DFT results

Within r2SCAN with HSE06's shift, a-Zn$_{21.8}$Ga$_{12.8}$Si$_{8.1}$O$_{57.3}$ (remark: a learned potential made the glass) is found to have a RI at 633 nm of 1.834.
Ge substituting for P (site 1 of 2) in SnPSe3 in Pc (1 in 8) was studied in DFT-PBEsol, where its energy of substitution equals 0.3 eV.
CsTcF8 in P4/nmm was studied in DFT-r2SCAN, where its effective electron mass in the c direction equals 4.0 m_e.
La$_{2}$S$_{3}$ in P$\bar{4}$m2 was studied in r2SCAN+rVV10, where its formation energy per atom equals -2.5 eV atom⁻¹. As measured, La2S3 (phase not stated) has a formation enthalpy of -289 kcal/mol (298 K).
IrRb$_{3}$F$_{6}$ in C2/m was studied in r2SCAN shifted to the HSE06 gap, where its static index of refraction (electronic only) equals 1.51, its electronic contribution to the dielectric constant equals 2.27, its real part of the complex refractive index at 589 nm equals 1.52, its birefringence in the long-wavelength limit equals 0.007, its Δn at 589 nm equals 0.007 and its ν$_{d}$ equals 76.
Within DFT-HSE06, the $\mathrm{Si_{Ru}}$ defect in orthorhombic RuB$_{2}$ (with 25% silicon) is found to have a N(E) within ~0.4 eV of E$_{F}$ of 0.241 states/eV per atom.
Within SOGGA, CdZn3S2Se2 in Cm (remark: doubtful: it includes the strain energy of another functional's geometry) is found to have a formation energy per atom of -0.6 eV atom⁻¹.
Within DFT-HSE06, InAl2AsBi2 in P3m1 (on the lattice of InAl2AsSb2) is found to have a N(E) within ~0.2 eV of E$_{F}$ of 0.039 states/eV per atom.
Within r2SCAN+U, NiAgF$_{3}$ in Cmcm is found to have a paramagnetic Curie temperature θ$_{p}$ of -46 K.
Within r2SCAN+U, SrFeF5 in Immm is found to have a convex hull distance ΔE$_{hull}$ of 45 meV atom⁻¹ and a density of 3.45 g/cm3.
Pd$_{3}$Gd in Pm$\bar{3}$m was studied in rVV10 (remark: in its own antiferromagnetic order), where its net spin moment equals 0.0 μ_B/atom. In experiments on it, the saturation moment per atom is 1.75 μB (cubic AuCu3 type, 1.8 K, isothermal magnetisation).
The $\mathrm{Ba_{Rb}}$ defect in ThSrRb$_{2}$S$_{4}$ in P2/m (1e site, x = 0.5, y = 0.5, z = 0, in the growth limit that most favours the defect) was studied in r2SCAN+rVV10 with HSE06 band edges (remark: further charges may be stable), where its ΔE$_{f}$(q = +1) with the Fermi energy at the VBM equals -2.64 eV and its ΔE$_{f}$(q = 0) with the Fermi energy at the VBM equals 0.26 eV.
Within DFT-r2SCAN, Sc6O5 in C2/m is found to have a Bader volume averaged over Sc sites of 11.9 Å^3 and a Bader volume averaged over O sites of 12.3 Å^3.
Within DFT-r2SCAN, Au$_{5}$Li in Cmmm is found to have a N_5d(E$_{F}$) of Au in states/(eV·Au atom) of 0.084.
Within HSE06 with spin–orbit coupling, free holes in ZnN$_{6}$ in P2$_{1}$/c is found to have a thermopower at 900 K for a doping level of 1e+18 cm⁻³ of 806 μV K⁻¹, a thermopower at 900 K for a doping level of 1e+19 cm⁻³ of 608 μV K⁻¹, a thermopower at 900 K for a doping level of 1e+20 cm⁻³ of 410 μV K⁻¹ and a thermopower at 900 K for a doping level of 1e+21 cm⁻³ of 217 μV K⁻¹.
Within r2SCAN+rVV10, a film of P4/mmm MnPt(101) on P$\bar{3}$1m Ta$_{2}$N(10$\bar{1}$0) is found to have a W$_{sep}$ of 3.78 J/m², a minimum atom–atom distance between film and substrate of 2.20 Å and a contact potential difference of 0.74 eV.
Hf3MnN in Cmcm was studied in DFT-r2SCAN (remark: metallic, and in good metals electrons carry most of the heat), where its B/G ratio equals 1.53, its longitudinal sound velocity v$_{L}$ equals 4.57 km/s, its shear-wave speed c$_{s}$ equals 2.70 km/s, its mean sound speed equals 2.99 km/s, its characteristic Debye temperature Θ equals 350 K and its κ$_{ph}$,min equals 0.86 W m⁻¹ K⁻¹.